cobalt tantalum oxide (CoTa2O6) (space group P321, no. 150) | HSE06 | computed energy band gap 3.9 eV; vs measured: CoTa2O6 (P42/mnm): optical gap 3.22 eV (taking the gap as direct, at an unstated temperature, by diffuse reflectance, on a powder)